DFT results

HSE06 gives SbPoBr (P3m1) a theoretical energy gap of 0.65 eV.

r2SCAN+rVV10 predicts that CsAg₄Cl₇ (Immm) (remark: may be too low, without LO-TO splitting) has an ω_max of 295 1/cm.

r²SCAN predicts that CaFeF₅ (P2₁/c) (remark: without scattering by spins) has a lattice thermal conductivity κa at 300 K from r2SCAN BTE calculations of 1.60 W/(m·K), a lattice contribution to the thermal conductivity along b at 300 K (Boltzmann transport, r2SCAN meta-GGA) of 1.83 W/(m·K), a lattice contribution to the c-axis thermal conductivity at 300 K from Boltzmann transport theory at the r2SCAN level of 1.84 W/(m·K), a r2SCAN-BTE orientationally averaged lattice thermal conductivity at 300 K in the isotopically pure limit of 1.77 W/(m·K) and a lattice thermal conductivity along the most conductive direction at 300 K (BTE, r2SCAN) of 1.88 W/(m·K).

r2SCAN+rVV10 predicts that AlO₂H(100) covered by ZrN(100) (remark: this method failed a lab check: work of separation) has an interfacial work of separation of 0.63 J m-2.

HSE06 gives NaPdF₃ (P1̄) a max. atomic moment of 1.45 μB, a Js of 0.00 T and an E(lowest non-FM order) − E(FM) of -5 meV per magnetic atom.

r2SCAN+rVV10 gives ScAl₃C₃(0001) covered by Mo₂GaC(101̄0) (remark: this method failed a lab check: work of separation) an interfacial work of separation of 1.16 J m-2.

HSE06 gives S on O's site next to S on O's site in β-Ga2O3 (C2/m) (remark: S_O–S_O(+4) may not be converged; the host may rearrange around S_O–S_O(+4)) a metastable transition level (3+/4+) above Ev of 0.98 eV and a metastable transition level (3+/4+) below Ec of 3.20 eV.

HSE06 gives a vacancy on the Ta sublattice in B-Ta₂O₅ a ZPL of the conduction-band-to-defect transition (initial charge state -1) of 2.43 eV and a structural relaxation energy after a defect of charge -1 captures an electron of 2.49 eV.

PET-MAD-S 1.6 (machine-learned potential) gives Ba₂Ca₃Ag₂ (C2/m) (remark: doubtful: it relaxed to a cell whose proportions differ from the given one's by over 8%) a volume of 37.8 Å3/atom.

WC gives L10 PtFe (remark: not the ground state) a net spin moment of 0.00 Bohr magnetons per atom. Experiment gives PtFe (P4/mmm) a net moment of 1.7 μB/atom.

r2SCAN+U and HSE06 gives Na₂Co(SeO₄)₂·2H₂O (P1̄) a static dielectric constant of 7.2.

r2SCAN with HSE06 band edges gives a Ni-on-Li substitution in LiAg₂PS₄ (I4̄2m) (growth conditions giving the lowest defect formation energy) (remark: further charges may be stable) a formation energy at the VBM for charge state +1 of 0.18 eV, a formation energy at the VBM for charge state 0 of 0.89 eV, a formation energy at the VBM for charge state -1 of 3.32 eV, a formation energy at the VBM for charge state -2 of 5.75 eV and a formation energy at the VBM for charge state -3 of 8.41 eV.

HSE06+D3(BJ) predicts that TaNb₃S₅Te₃ (P3m1) has a theoretical energy gap of 0.00 eV.

r2SCAN+rVV10 predicts that C₂₀H₁₈Cr (P2₁/c) has a 3d orbital population per Cr atom (occupied states) of 4.7, a DOS-weighted average of E − E_VBM over occupied Cr 3d states of -2.33 eV, a 2p orbital population per C atom (occupied states) of 3.1, a DOS-weighted average of E − E_VBM over occupied C 2p states of -6.90 eV, a 1s orbital population per H atom (occupied states) of 0.6 and a DOS-weighted average of E − E_VBM over occupied H 1s states of -7.29 eV.

HSE06 predicts that As on Se's site in AgInP2Se6 (P-31c) has a donor level (0/1+) above Ev of 0.11 eV, a donor level (0/1+) below Ec of 1.33 eV, an acceptor level (1-/0) above Ev of 0.86 eV and an acceptor level (1-/0) below Ec of 0.59 eV.

PBEsol gives UH₂O₄ (Cmce) (biaxially strained by +2% in the (100) plane) a harmonic average of the effective mass of holes over crystal directions of 1.967 m_0, a total energy per atom referenced to zero strain of 2.864 meV atom⁻¹ and an average in-plane stress (σxx + σyy)/2 (tensile > 0) of 2.055 GPa.

r2SCAN+rVV10 predicts that BaGd₂Se₄ (Pnma) (calculated at 600 K) has a lattice thermal conductivity (kL) of 1.1 W/(m·K), a κL (isotopically pure) of 1.2 W/(m·K), a lattice thermal conductivity at a grain size of 100 nm of 0.97 W/(m·K), a lattice thermal diffusivity αL of 0.81 mm²/s, a CV per unit volume of 1.41 MJ/(m³ K) and a Cv-weighted anharmonic phonon linewidth as % of frequency of 3.0.

r2SCAN+U gives FeAl2TeO8 (Cmmm) a ⟨V_Bader⟩(Fe) of 6.7 Å³, a ⟨V_Bader⟩(Al) of 3.2 Å³, a ⟨V_Bader⟩(Te) of 8.2 Å³ and a ⟨V_Bader⟩(O) of 11.6 Å³.

LDA gives Tl₂CuNiCl₆ (P3̄m1) a density of states within about 0.2 eV of the Fermi energy of 0.451 states/eV per atom, a spin polarisation near the Fermi level of 66.06 % and a max. atomic spin moment ms of 0.969 μB.

r²SCAN gives apatite-type Sr₅V₃O₁₂Br an αe of 13.3 and a mean LO phonon frequency ωLO of 40 meV.

r2SCAN+rVV10 gives HfN(100) covered by Pd₂Ge(101̄0) an interfacial work of separation of 2.70 J m-2, a shortest nearest-neighbor distance across the interface of 2.19 Å and a Φ(Pd₂Ge) − Φ(HfN) of 2.56 eV.

DSH predicts that Sr₃PBr₃ (Pm3̄m) (constrained to the Ca₃PBr₃ lattice) has a theoretical minimum vertical band gap of 2.446 eV.

HSE06 predicts that a Co-on-Sc substitution in YScSe₃ (C2/m) (at (0, 0, 0), Wyckoff 2a) has an acceptor level (1-/0) above Ev of 0.36 eV and an acceptor level (1-/0) below Ec of 1.08 eV.

r²SCAN predicts that BaPtZn (Pnma) has a real part ε1 of the complex permittivity for 633 nm light of -6.0 and an imaginary part of the dielectric function at 633 nm of 15.

HSE06 predicts that Rb₂CaPaSe₄ (P2/m) has a theoretical Eg (direct) of 2.22 eV.

HSE06 predicts that HfPdAgSn (F-43m) has a ΔEf of -0.42 eV/atom.

r²SCAN predicts that KNbO₃ (Amm2) has a lowest Γ-point phonon frequency excluding acoustic modes (imaginary reported as negative) of -41.45 1/cm, an average high-frequency dielectric constant of 4.896 and a n_avg (long-wavelength limit, mean over directions) of 2.213. Experiment gives KNbO3 (Amm2) an electronic permittivity of 4.69 and a refractive index of 2.2 (single crystal, at 633 nm).

r2SCAN+SOC gives hole carriers in Bi₂O₂Te (I4/mmm) (remark: The undoped crystal's own electrons and holes change the coefficient by 10 μV/K or more up to 10²⁰ per cm³ at 300 K, up to 10²⁰ at 600 K and up to 10²⁰ at 900 K, and the second set's often at heavier doping and lower temperature too. Those values, of which some even have their sign reversed, hang on the overlap, and on giving electrons and holes the same relaxation time. r2SCAN can close a real gap. HSE06 gives these bands a gap of 0.05 eV) a max. power factor/τ (T = 300 K) of 13 ×10¹⁰ W/(m K² s), a max. power factor/τ (T = 600 K) of 26 ×10¹⁰ W/(m K² s) and a max. power factor/τ (T = 900 K) of 36 ×10¹⁰ W/(m K² s).

r2SCAN+rVV10 predicts that glassy BaO-Bi₂O₃-SiO₂ (molar ratio 10.6:42.3:47.1) (remark: a learned potential made the glass) has an isochoric specific heat capacity from harmonic phonons at 500 K of 0.340 J/(g K) and an isochoric specific heat capacity from harmonic phonons at 600 K of 0.352 J/(g K).

HSE06 gives TiCu₂Al (Fm3̄m) (biaxially strained by -1.6% in the (001) plane) a lowest Γ-point phonon frequency excluding acoustic modes (imaginary reported as negative) of 149.0 1/cm.

r²SCAN predicts that Sc₄TiNi₅ (P4/mmm) has a volume of 15.2 Å3/atom.

r2SCAN+rVV10 with HSE06 band edges predicts that a vacancy on the As sublattice in Zn₂Sn₂As₃P (C2) (at (0, 0.77, 0), Wyckoff 2a) (remark: further charges may be stable) has an unpaired electron count at charge +1 of 0.00, an unpaired electron count at charge 0 of 1 and an unpaired electron count at charge -1 of 0.00.